First-principles data

[r²SCAN] HfSbTe (P4/nmm): cell volume per atom = 25.1 Å³/atom
[HSE06+D3] Ge2MnNa2Se6 (I4/mcm) (remark: D3 may have made this false): cell volume per atom = 24.4 Å³/atom; vs experiment: volume 26.19 Å³/atom (153 K, diffraction)
[r²SCAN] barium orthotitanate (Ba2TiO4) (P6_222): cell volume per atom = 19.8 Å³/atom; vs experiment: Ba2TiO4 (P21/c): volume 17.61 Å³/atom (diffraction)
[B3LYP] Al7Cu8InS32Zn16 (I-42m): cell volume per atom = 20.3 Å³/atom